Computed values

1. hexagonal Al3Sc4 in P6/mmm: DFT (LDA) theoretical energy band gap 0.00 eV
2. monoclinic InKSe2 in C2/c: HSE06+D3 (remark: it relaxed far from the starting structure) theoretical energy band gap 2.53 eV; vs observed: InKSe2 (C2/c): optical gap 2.71 eV (at an unstated temperature, from a Tauc plot of absorption, on a film)
3. Sc2PtPd in P4/mmm: HSE12s theoretical energy band gap 0.00 eV
4. trigonal ordered Ga2.5Al0.5NAs2 in P3m1: SCAN0 (remark: doubtful: the k-mesh, or the interpolation on it, may be too coarse) theoretical energy band gap 0.47 eV
5. tetragonal ordered Ge0.125Si0.875 in P-4m2, (001) biaxial strain, ε = +4.5%: PBEsol0 (remark: doubtful) theoretical energy band gap 0.95 eV
6. trigonal BaNiO8Si2Sr2 in P-3m1: DFT-HSE06 theoretical energy band gap 5.54 eV
7. trigonal CNTaTi in P31m, in the unit cell of VTaCN: DFT-HSE06 theoretical energy band gap 0.00 eV
8. triclinic F8NOSb in P1: DFT-r2SCAN theoretical energy band gap 2.56 eV
9. LaP3N6 in Pa-3: DFT-HSE06 theoretical energy band gap 4.77 eV
10. tetragonal ScSeY in P4/nmm: HSE03 theoretical energy band gap 0.00 eV
11. monoclinic Cd2La3Sn4 in C2/m: r²SCAN+rVV10 theoretical energy band gap 0.00 eV
12. monoclinic C4H7BrINS2 in Cc, -4.5% axial strain in the [100] direction: M08-HX theoretical energy band gap 5.98 eV
13. Ga2Te5 in Cc: DFT-HSE06 theoretical energy band gap 1.24 eV; vs observed: Ga2Te5 (I4/m): smallest direct gap 1.36 eV (film, optical absorption corrected for scattering)
14. rhombohedral CNb2O2 in R-3m: PBEsol+DMFT theoretical energy band gap 0.00 eV
15. As2SeSCl2 in Pm: r²SCAN+D3(BJ) theoretical energy band gap 1.19 eV
16. orthorhombic ordered Mg0.875Cd0.0625Zn0.0625O in Pmmm: DFT-HSE06 theoretical energy band gap 4.10 eV